Computed values

| Formula | Symmetry | Functional | Result | measured |
|---|---|---|---|---|
| BaSrInGa | Amm2 | DFT-r2SCAN | shear modulus 14.2 GPa; modulus of elasticity in tension 35.9 GPa; transverse contraction ratio 0.26; calculated density 4.72 g/cm³; B 24.6 GPa; elastic anisotropy index Aᵁ 1.3 | - |
| orthorhombic Ca-Au-Al compound CaAu2Al | Pnma | DFT-r2SCAN | shear modulus 29.3 GPa; modulus of elasticity in tension 78.1 GPa; transverse contraction ratio 0.33; calculated density 9.36 g/cm³; B 72.9 GPa; elastic anisotropy index Aᵁ 0.74 | - |
| tetragonal V-Co compound V8Co | I4/mmm | DFT-r2SCAN | shear modulus 51 GPa | - |
| triclinic scandium titanium sulfide ScTi3S6 | P-1 | DFT-r2SCAN | shear modulus 47.5 GPa; modulus of elasticity in tension 115 GPa; transverse contraction ratio 0.21; calculated density 3.29 g/cm³; B 65.1 GPa; elastic anisotropy index Aᵁ 0.09 | - |
| orthorhombic Ho4CSe3 | Cmmm | DFT-r2SCAN | shear modulus 62 GPa; modulus of elasticity in tension 152 GPa | - |
| perovskite Ti3AlC | - | DFT-r2SCAN | shear modulus 109 GPa; modulus of elasticity in tension 266 GPa | shear modulus = 83.4 GPa (powder), Young's modulus = 208.9 GPa (powder) |
| tetragonal Ga2GeTe | P-4m2 | r2SCAN+rVV10 | shear modulus 34 GPa; modulus of elasticity in tension 85 GPa | - |
| Ni2Al5 | C2/c | DFT-r2SCAN | shear modulus 57.2 GPa; modulus of elasticity in tension 148 GPa; transverse contraction ratio 0.29; calculated density 4.23 g/cm³; B 118 GPa; elastic anisotropy index Aᵁ 0.66 | - |
| orthorhombic Hf3BN2 | Cmcm | DFT-PBEsol | shear modulus 157 GPa; modulus of elasticity in tension 390 GPa | - |
| tetragonal Y-Ni-Ga compound YNi4Ga8 | I4/mmm | DFT-r2SCAN | shear modulus 70.0 GPa; modulus of elasticity in tension 178 GPa; transverse contraction ratio 0.27; calculated density 7.94 g/cm³; B 131 GPa; elastic anisotropy index Aᵁ 0.04 | - |
| TiSnO4 | Cmmm | r2SCAN+U | shear modulus 109 GPa; modulus of elasticity in tension 281 GPa | - |
| double perovskite Ba2InSbO6 | - | DFT-r2SCAN | shear modulus 90.1 GPa; modulus of elasticity in tension 225 GPa; transverse contraction ratio 0.25; calculated density 7.08 g/cm³; B 149 GPa; elastic anisotropy index Aᵁ 0.00 | Ba2InSbO6 (tetragonal): density = 7.33 g/cm³ |